Calculated properties

cubic VCu (Pm-3m)
functional: PET-OMat-S (machine-learned potential)
cell volume per atom: 13 Å³/atom

rhombohedral LaNiAl4Ge2 (R-3m)
functional: optPBE-vdW
cell volume per atom: 20 Å³/atom

orthorhombic Ba2BiTaO6 (Pmm2)
functional: DFT-PBEsol
cell volume per atom: 17 Å³/atom

orthorhombic ScZr2N (Cmmm)
functional: DFT (r2SCAN)
cell volume per atom: 18 Å³/atom

orthorhombic HfMo (Imma)
functional: DFT (r2SCAN)
cell volume per atom: 18 Å³/atom

Li8InGa7Te16 (P2)
functional: r2SCAN+rVV10
cell volume per atom: 30 Å³/atom

orthorhombic Cu3VS2Te2 (Cmm2)
functional: DFT (r2SCAN)
cell volume per atom: 22 Å³/atom

monoclinic YScNb3C4 (Cm), +2.4% biaxial strain in the (001) plane
functional: hybrid DFT (HSE06)
cell volume per atom: 14 Å³/atom

tetragonal Y3Zn2In (P4/mmm)
functional: HSE12s
cell volume per atom: 24 Å³/atom

monoclinic HfTiSiGe (P2_1/m), +2.4% biaxial strain in the (001) plane
functional: DFT (r2SCAN)
cell volume per atom: 17 Å³/atom

tetragonal LiSr2NTe (P4/mmm)
functional: TPSS
cell volume per atom: 24 Å³/atom

CuAu-type copper indium disulfide
functional: hybrid DFT (HSE06)
cell volume per atom: 22 Å³/atom
expt.: CuInS2 (I-42d): volume 21.20 Å³/atom (diffraction)

MoP2 (Cmc21)
functional: DFT (r2SCAN)
cell volume per atom: 15 Å³/atom

Ti8CrGa2 (Immm)
functional: DFT (r2SCAN)
cell volume per atom: 16 Å³/atom

orthorhombic C3Si (Pmma), +4.5% biaxial strain in the (001) plane
functional: hybrid DFT (HSE06)
cell volume per atom: 8 Å³/atom

monoclinic CuInHfS3 (P2_1/m)
functional: DFT (r2SCAN)
cell volume per atom: 22 Å³/atom

monoclinic TaWO5 (C2/c)
functional: r2SCAN+U
cell volume per atom: 12 Å³/atom

rhombohedral TiMoS4 (R3m), -2.4% uniaxial strain along [1-100]
functional: BEEF-vdW
cell volume per atom: 20 Å³/atom

rhombohedral Zr2BiSb (R3m)
functional: DFT-PBEsol
cell volume per atom: 25 Å³/atom

orthorhombic Ga2Al5P7 (Imm2)
functional: GFN1-xTB (tight binding)
cell volume per atom: 22 Å³/atom

triclinic CdBrCl2 (P-1)
functional: r2SCAN+rVV10
cell volume per atom: 29 Å³/atom

rhombohedral CsClF6 (R-3), +1.6% biaxial strain in the (0001) plane
functional: DFT-PBEsol
cell volume per atom: 18 Å³/atom

monoclinic Bi7O5F11 (C2)
functional: DFT-PBEsol
cell volume per atom: 15 Å³/atom
expt.: volume 14.85 Å³/atom (293 K, diffraction)

tetragonal Pd2CuIn (P4/mmm)
functional: DFT-PBEsol
cell volume per atom: 15 Å³/atom